Computed values

monoclinic I4BrCl (space group No. 5) by rVV10 => hole conductivity effective mass (directional harmonic mean) 0.678 m_e, max. Γ phonon freq. (computed cell) 225.5 cm⁻¹
tetragonal Hf5BN4 (space group No. 87) by r²SCAN => shear modulus 181 GPa, Young's modulus of elasticity 439 GPa, Poisson's ratio ν 0.21, density ρ 13.2 g/cm^3, hydrostatic bulk modulus 255 GPa, Ranganathan–Ostoja-Starzewski anisotropy index 0.08
monoclinic radium molybdenum nitride (RaMoN3) (space group No. 12) by r²SCAN => electron effective mass 3.10 m_e
Ti3AlC2(0001) [P63/mmc] on top of OsAl2(001) [I4/mmm] by r²SCAN+rVV10 with HSE06 band edges (remark: this method failed a lab check: a barrier's change between two metals on one substrate) => electron injection barrier 0.46 eV, hole injection barrier 0.57 eV
TbCoSi3 (space group I4mm) by r²SCAN => electron–phonon coupling constant λ 0.34, partial λ of the lowest three phonon branches relative to λ_tot 18 %, SC transition temperature with 4f magnetism ignored 0.11 K, T_c (anisotropic gap, no 4f moments) 0.14 K, superconducting transition temperature from the McMillan equation without 4f moments 0.13 K, superconducting transition temperature from the Allen–Dynes equation without 4f moments 0.13 K
cubic intermetallic Mo3Cr (space group No. 225) by r²SCAN => formation energy per atom 0.1 eV atom⁻¹
hexagonal intermetallic BaAuZn (space group No. 187) by r²SCAN => elastic tensor component C11 69.0 GPa, elastic tensor component C12 51.1 GPa, elastic tensor component C13 30.2 GPa, elastic tensor component C33 48.6 GPa, elastic tensor component C44 10.9 GPa
trigonal silver magnesium iridium fluoride (AgMgIrF6) (space group No. 163) by r²SCAN shifted to the HSE06 gap with spin–orbit coupling => ordinary refractive index at 589 nm 1.62, refractive index for 589 nm light polarised parallel to the c-axis 1.60
hexagonal intermetallic TmAgPb (space group No. 189) by r²SCAN => minimum Ag–Pb interatomic distance 2.85 Å, minimum Tm–Pb interatomic distance 3.15 Å
orthorhombic radium ytterbium silver selenide (RaYbAgSe3) (space group No. 63) by r²SCAN+rVV10 => minimum Ag–Se interatomic distance 2.60 Å, minimum Yb–Se interatomic distance 2.86 Å, minimum Ra–Se interatomic distance 3.33 Å
orthorhombic intermetallic LiMn2Pt5 (space group No. 65) by r²SCAN => formation energy per atom -0.6 eV atom⁻¹
tetragonal manganese ruthenium selenide (MnRuSe2) (space group No. 115) by r²SCAN+rVV10 => phonon cut-off frequency ν_max 289 cm⁻¹, DOS-weighted average phonon frequency ω_av 172 cm⁻¹, Debye temperature from the mean phonon frequency 329 K, largest gap in the vibrational density of states (VDOS) 28 cm⁻¹, vibrational energy at 0 K 31.9 meV per atom, specific heat at constant volume at 298 K 0.297 J g⁻¹ K⁻¹
monoclinic calcium silver iridium fluoride (CaAg2IrF8) (space group No. 10), (001) surface plane, top layer 3 F, then CaIr by r²SCAN => workfunction 6.5 eV
PoCO3 (space group R3m) by rev-vdW-DF2 => volume 15 Å3/atom
orthorhombic magnesium niobium oxide (Mg3Nb2O8) (space group No. 64) by r²SCAN => static k value 8
KAg2CuCl6 (space group P1) by r²SCAN+rVV10 => formation energy per atom -1.0 eV atom⁻¹
interface of β-Al0.75Ga1.25O3 with β-Ga2O3, coherently strained to (−201)-oriented β-Ga2O3 by a dielectric-dependent hybrid with spin–orbit coupling => conduction band offset E_c(β-Ga2O3) − E_c(β-Al0.75Ga1.25O3) -0.594 eV, computed E_g(β-Al0.75Ga1.25O3) 5.73 eV, computed E_g(β-Ga2O3) 5.05 eV
monoclinic Na2ZnSi2S6 (space group No. 9) by r²SCAN => energy above the convex hull 3 meV per atom, cohesive energy E_c 3.84 eV atom⁻¹, density ρ 2.43 g/cm^3
tetragonal GaSb (gallium antimonide) (space group No. 136) by r²SCAN+rVV10 => energy above the convex hull 92 meV per atom, cohesive energy E_c 3.03 eV atom⁻¹, density ρ 5.29 g/cm^3, DFT+SOC formation energy -0.114 eV atom⁻¹; vs measured: GaSb (F-43m): cohesive energy 138.6 kcal/mol, formation enthalpy -42 kJ/mol (298 K, thermochemical tables); GaSb (zinc blende, F-43m): density 5.65 g/cm³
cubic Hf4BN3 (space group No. 221) by AM05 => formation energy per atom -1.8 eV atom⁻¹
monoclinic Ge(TeO3)2 (space group No. 14), Ge-on-Te antisite, growth conditions most conducive to defect formation by r²SCAN with HSE06 band edges (remark: further charges may be stable) => defect formation energy ΔH_D,q (q = 0, E_F = E_V) 2.51 eV, defect formation energy ΔH_D,q (q = -1, E_F = E_V) 5.53 eV, defect formation energy ΔH_D,q (q = -2, E_F = E_V) 9.52 eV
monoclinic PbTeO4 (lead tellurate) (space group No. 15) by r²SCAN => Pugh's ratio B/G 1.45, v_l 4.76 km/s, transverse sound velocity 2.85 km/s, mean sound speed 3.16 km/s, Debye temperature 395 K, minimum lattice thermal conductivity 1.0 W/(m·K)
rhombohedral intermetallic Ti2CuAl3 (space group No. 166), (11-20) biaxial strain, ε = +1.5% by HSE => frequency of the lowest Γ-point optical mode (negative values denote imaginary frequencies) 114.4 cm⁻¹
orthorhombic intermetallic SrMgZn10 (space group No. 47) by r²SCAN => free-carrier plasma frequency 5.67 eV, root-mean-square Fermi velocity 8.78 ×10⁵ m/s, resistivity–mean free path product (ρλ) 14.4 ×10⁻¹⁶ Ω m², minimum plasma frequency 5.10 eV, maximum Drude plasma frequency 6.63 eV, ρλ along the most favorable axis 11.9 ×10⁻¹⁶ Ω m²